Calculated properties

1. HfZr (space group C2/m): r2SCAN meta-GGA bare conduction-electron plasma energy E_p 4.06 eV, minimum principal-axis bare plasma energy ħω_p,min 3.99 eV, plasmonic quality factor −ε_1/ε_2 at 633 nm 0.03, solar absorptance of an opaque sample 40 %, luminous transmittance of a 10 nm thick film 16 %
2. ScAu2Ge (space group Cmcm): r2SCAN meta-GGA wavelength of the reflectance dip 510 nm, reflectivity at the bottom of the spectral dip 53 %
3. Fr₂NiCl₅ (space group P4/mmm): r2SCAN+U+rVV10 hole effective mass in the ab plane 3.1 m_0, hole effective mass along c 3.3 m_0
4. CoGaAlO₄ (space group P4₁): r2SCAN+U phonon cutoff frequency 755 cm-1, average phonon frequency 413 cm-1, Debye temperature from the mean phonon frequency 792 K, width of the largest phonon bandgap 0 cm-1, zero-point energy correction 76.7 meV per atom, isochoric specific heat capacity (298 K) 0.568 J/g·K
5. 4H-barium ruthenate (space group P6₃/mmc), NM calculation: r2SCAN meta-GGA cell volume per atom 13 Å^3/atom [measured: BaRuO3 (R-3m): volume = 13.78 Å³/atom (diffraction)]
6. Ra₃Fe₂O₆ (space group I4/mmm): r2SCAN+U ΔH_f -2.3 eV atom⁻¹
7. amorphous Si₀.₄₇B₀.₃₅Ge₀.₁₈O₁.₈₂₅: r2SCAN meta-GGA (remark: a learned potential made the glass) ε(0) 3.90
8. TiRhPtAu (space group I-4m2): r2SCAN meta-GGA bare conduction-electron plasma energy E_p 4.56 eV, minimum principal-axis bare plasma energy ħω_p,min 4.09 eV, position of the lowest plasmon resonance 10.82 eV, solar absorptance of an opaque sample 40 %, luminous transmittance of a 10 nm thick film 12 %, width of the hyperbolic region 0.00 eV